alpha-Hf (at 4.5 GPa) was studied in PET-OMAD-S (machine-learned potential), where its lowest zone-centre optic mode frequency (negative when imaginary) equals 75.58 cm⁻¹, its average linear thermal expansion coefficient at 300 K equals 6.893 ppm/K, its Grüneisen parameter at 300 K equals 1.170, its constant-pressure heat capacity (Cp) at 300 K equals 24.60 J/(mol K) and its absolute entropy at 298.15 K equals 44.42 J/(mol K). Measurements on Hf (P63/mmc) at ambient pressure find a Grüneisen parameter of 0.98, a heat capacity of 25.7 J/(mol K) (298.15 K, evaluated compilation) and a standard entropy of 43.6 J/(mol K) (298 K). Measurements on Hf (hcp, P63/mmc) at ambient pressure find a linear thermal expansion coefficient of 5.9 10⁻⁶/K.
InLu₃C in Pm-3m was studied in GGA-PBEsol, where its lowest zone-centre optic mode frequency (negative when imaginary) equals 83.01 cm⁻¹, its average linear thermal expansion coefficient at 300 K equals 7.900 ppm/K, its Grüneisen parameter at 300 K equals 1.231, its constant-pressure heat capacity (Cp) at 300 K equals 115.75 J/(mol K) and its absolute entropy at 298.15 K equals 185.40 J/(mol K).
Within PET-OMAD-S (machine-learned potential), GaAlN2 in P-4m2 is found to have a lowest zone-centre optic mode frequency (negative when imaginary) of 156.0 cm⁻¹, an average linear thermal expansion coefficient at 300 K of 3.529 ppm/K, a Grüneisen parameter at 300 K of 0.783, a constant-pressure heat capacity (Cp) at 300 K of 66.88 J/(mol K) and an absolute entropy at 298.15 K of 54.72 J/(mol K).
Within PET-OMAD-S (machine-learned potential), L10 AlTi is found to have a lowest zone-centre optic mode frequency (negative when imaginary) of 267.6 cm⁻¹, an average linear thermal expansion coefficient at 300 K of 10.40 ppm/K, a Grüneisen parameter at 300 K of 1.417, a constant-pressure heat capacity (Cp) at 300 K of 45.18 J/(mol K) and an absolute entropy at 298.15 K of 48.20 J/(mol K). Experiment gives AlTi (δ) a standard entropy of 52.3 J/(mol K) (298 K). Experiment gives AlTi (γ, P4/mmm) a linear thermal expansion coefficient of 11 10⁻⁶/K (polycrystal, 300 K).
Al₄P₃Sb in R3m was studied in GGA-PBEsol, where its lowest zone-centre optic mode frequency (negative when imaginary) equals 51.77 cm⁻¹, its average linear thermal expansion coefficient at 300 K equals 0.582 ppm/K, its Grüneisen parameter at 300 K equals 0.082, its constant-pressure heat capacity (Cp) at 300 K equals 171.04 J/(mol K) and its absolute entropy at 298.15 K equals 208.80 J/(mol K).
PtZrGe in F-43m was studied in GGA-PBEsol, where its lowest zone-centre optic mode frequency (negative when imaginary) equals 177.6 cm⁻¹, its ε∞ (isotropic average) equals 17.25, its average linear thermal expansion coefficient at 300 K equals 6.859 ppm/K, its Grüneisen parameter at 300 K equals 1.614, its constant-pressure heat capacity (Cp) at 300 K equals 71.37 J/(mol K) and its absolute entropy at 298.15 K equals 99.60 J/(mol K).
Within PET-OMAD-S (machine-learned potential), ScCo2Si2 in I4/mmm is found to have a lowest zone-centre optic mode frequency (negative when imaginary) of 196.7 cm⁻¹, an average linear thermal expansion coefficient at 300 K of 8.419 ppm/K, a Grüneisen parameter at 300 K of 1.543, a constant-pressure heat capacity (Cp) at 300 K of 106.95 J/(mol K) and an absolute entropy at 298.15 K of 109.25 J/(mol K).
β-PbF₂ was studied in GGA-PBEsol, where its lowest zone-centre optic mode frequency (negative when imaginary) equals 113.7 cm⁻¹, its average linear thermal expansion coefficient at 300 K equals 25.85 ppm/K, its Grüneisen parameter at 300 K equals 2.612, its constant-pressure heat capacity (Cp) at 300 K equals 75.12 J/(mol K) and its absolute entropy at 298.15 K equals 110.67 J/(mol K). When it is measured, the linear thermal expansion coefficient is 29 10⁻⁶/K (β, 300 K), the Grüneisen parameter is 0.8 (fluorite, low-temperature limit), the heat capacity is 73.8 J/(mol K) (cubic, 282 K) and the standard entropy is 114.4 J/(mol K) (β, 298.15 K).
L12 Cu₃Pt (at 4.5 GPa) was studied in PET-OMAD-S (machine-learned potential), where its lowest zone-centre optic mode frequency (negative when imaginary) equals 137.8 cm⁻¹, its average linear thermal expansion coefficient at 300 K equals 11.16 ppm/K, its Grüneisen parameter at 300 K equals 2.003, its constant-pressure heat capacity (Cp) at 300 K equals 96.16 J/(mol K) and its absolute entropy at 298.15 K equals 133.96 J/(mol K).
Within GGA-PBE, antifluorite Ca₂Si is found to have a lowest zone-centre optic mode frequency (negative when imaginary) of 188.5 cm⁻¹, an average linear thermal expansion coefficient at 300 K of 14.30 ppm/K, a Grüneisen parameter at 300 K of 1.248, a constant-pressure heat capacity (Cp) at 300 K of 71.67 J/(mol K) and an absolute entropy at 298.15 K of 97.11 J/(mol K).
B11 AuTi in P4/nmm was studied in GGA-PBEsol, where its lowest zone-centre optic mode frequency (negative when imaginary) equals 105.2 cm⁻¹, its average linear thermal expansion coefficient at 300 K equals 9.541 ppm/K, its Grüneisen parameter at 300 K equals 1.926, its constant-pressure heat capacity (Cp) at 300 K equals 48.42 J/(mol K) and its absolute entropy at 298.15 K equals 70.34 J/(mol K).
chalcopyrite AlLiTe₂ was studied in PET-OMAD-S (machine-learned potential), where its lowest zone-centre optic mode frequency (negative when imaginary) equals 44.17 cm⁻¹, its average linear thermal expansion coefficient at 300 K equals 12.94 ppm/K, its Grüneisen parameter at 300 K equals 0.874, its constant-pressure heat capacity (Cp) at 300 K equals 91.80 J/(mol K) and its absolute entropy at 298.15 K equals 142.80 J/(mol K).
Within GGA-PBEsol, wurtzite AlSb in P63mc is found to have a lowest zone-centre optic mode frequency (negative when imaginary) of 44.28 cm⁻¹, an average linear thermal expansion coefficient at 300 K of 3.463 ppm/K, a basal-plane linear expansion coefficient α⊥ at 300 K of 3.300 ppm/K, a linear thermal expansion coefficient parallel to the c axis at 300 K of 3.788 ppm/K, a Grüneisen parameter at 300 K of 0.432 and a constant-pressure heat capacity (Cp) at 300 K of 45.64 J/(mol K). When AlSb (F-43m) is measured, the linear thermal expansion coefficient is 4.2 10⁻⁶/K (300 K) and the Grüneisen parameter is 0.6 (high-temperature value, thermal expansion). When AlSb (sphalerite, F-43m) is measured, the heat capacity is 45.68 J/(mol K) (273.2 K, calorimetry). When AlSb (zincblende, F-43m) is measured, the linear thermal expansion coefficient is 3.7 10⁻⁶/K (300 K).
Within PET-OMAD-S (machine-learned potential), Al₂AsP in P3m1 is found to have a lowest zone-centre optic mode frequency (negative when imaginary) of 79.56 cm⁻¹, an average linear thermal expansion coefficient at 300 K of 4.090 ppm/K, a basal-plane linear expansion coefficient α⊥ at 300 K of 5.566 ppm/K, a linear thermal expansion coefficient parallel to the c axis at 300 K of 1.137 ppm/K, a Grüneisen parameter at 300 K of 0.553 and a constant-pressure heat capacity (Cp) at 300 K of 86.08 J/(mol K).